DFT results

Task: estimate the DFT-r2SCAN result for MoIrGa (I4mm).
Answer: volume 15 Å³ per atom

Task: estimate the DFT-r2SCAN result for Pd3Pt4Sn (Pmma).
Answer: volume 16 Å³ per atom

Q: What does r2SCAN+U give for MnP2O7 (Pa-3)?
A: The volume is 12 Å³ per atom.

Q: What does DFT-r2SCAN give for CoNi2Pt3 (Cmmm)?
A: The volume is 13 Å³ per atom.

Task: estimate the DFT-PBEsol result for Pb3Si (Pmma).
Answer: volume 35 Å³ per atom

Q: What does DFT-r2SCAN give for Li3CrPu3S8 (R-3m)?
A: The volume is 21 Å³ per atom.

Task: estimate the MEAM (force field) result for Cr3Si-type V3Pt (uniaxially strained by +0.75% along [110]).
Answer: volume 14 Å³ per atom
Experimentally, unstrained V3Pt (Pm-3n) has a volume of 13.95 Å³/atom (diffraction).

Task: estimate the LAK result for ordered Sc0.4In0.2Al0.4N (I4mm).
Answer: volume 11 Å³ per atom

Task: estimate the DFT-r2SCAN result for AgZnAl4 (C2/m).
Answer: volume 16 Å³ per atom

Q: What does DFT-r2SCAN give for Ga2AlN3 (I-4m2) (+0.8% uniaxial strain along [110])?
A: The volume is 11 Å³ per atom.

Task: estimate the MACE-MPA-0 (machine-learned potential) result for CaPd4Bi2 (P42/mnm).
Answer: volume 21 Å³ per atom

Task: estimate the DFT-PBEsol result for Na2InBiI6 (R3) (+1% biaxial strain parallel to (0001)).
Answer: volume 41 Å³ per atom

Q: What does DFT-r2SCAN give for VRh4Pt4 (I4/mmm)?
A: The volume is 14 Å³ per atom.

Q: What does SevenNet-0 (machine-learned potential) give for DyTi2Co2 (I4/mmm) (uniaxially strained by -0.75% along [100]) (remark: doubtful: it relaxed to a cell whose proportions differ from the given one's by over 8%)?
A: The volume is 17 Å³ per atom.

Q: What does r2SCAN+rVV10 give for Ga3SiCN3 (Pm)?
A: The volume is 11 Å³ per atom.

Q: What does DFT-r2SCAN give for Ti6Ga2As (P-62m)?
A: The volume is 16 Å³ per atom.

Q: What does DFT-PBEsol give for PbHg4SSe4 (R3m)?
A: The volume is 23 Å³ per atom.

Q: What does DFT-r2SCAN give for Ta3Mn4Ga (P4/mmm)?
A: The volume is 15 Å³ per atom.

Task: estimate the SevenNet-0 (machine-learned potential) result for K2VI5Br (I4mm) (remark: doubtful: it relaxed to a cell whose proportions differ from the given one's by over 8%).
Answer: volume 40 Å³ per atom

Q: What does DFT-HSE06 give for NaAcPH (P4/nmm)?
A: The volume is 21 Å³ per atom.

Task: estimate the DFT-PBEsol result for La4As2SbBi (P2/m) (uniaxially strained by +2.4% along [100]).
Answer: volume 32 Å³ per atom

Task: estimate the DFT-r2SCAN result for PrNi2B2C (I4/mmm).
Answer: volume 11 Å³ per atom

Q: What does r2SCAN+U+rVV10 give for K2FeCl4 (P21)?
A: The volume is 28 Å³ per atom.

Task: estimate the r2SCAN+rVV10 result for AgInHfS4 (Imma).
Answer: volume 22 Å³ per atom

Task: estimate the DFT-PBEsol result for BaAuO2 (C2/m).
Answer: volume 18 Å³ per atom

Task: estimate the DFT-r2SCAN result for Si3BN5 (R-3).
Answer: volume 10 Å³ per atom

Q: What does DFT-r2SCAN give for PInO3 (Pnma)?
A: The volume is 12 Å³ per atom.

Q: What does DFT-r2SCAN give for Na2LiP3O9·4H2O (P-1)?
A: The volume is 11 Å³ per atom.
In experiments on it, the volume is 10.72 Å³/atom (diffraction).

Task: estimate the DFT-r2SCAN result for Ag2Pt2O7 (Fd-3m).
Answer: volume 12 Å³ per atom

Q: What does r2SCAN+D3(BJ) give for ordered LiIn0.5Al0.5SeS (C2)?
A: The volume is 22 Å³ per atom.

Task: estimate the DFT-r2SCAN result for NaPt4Si4 (I422) (spin-restricted).
Answer: volume 18 Å³ per atom

Q: What does DFT-PBEsol give for FrRb2Ag3Sb2 (R-3m)?
A: The volume is 34 Å³ per atom.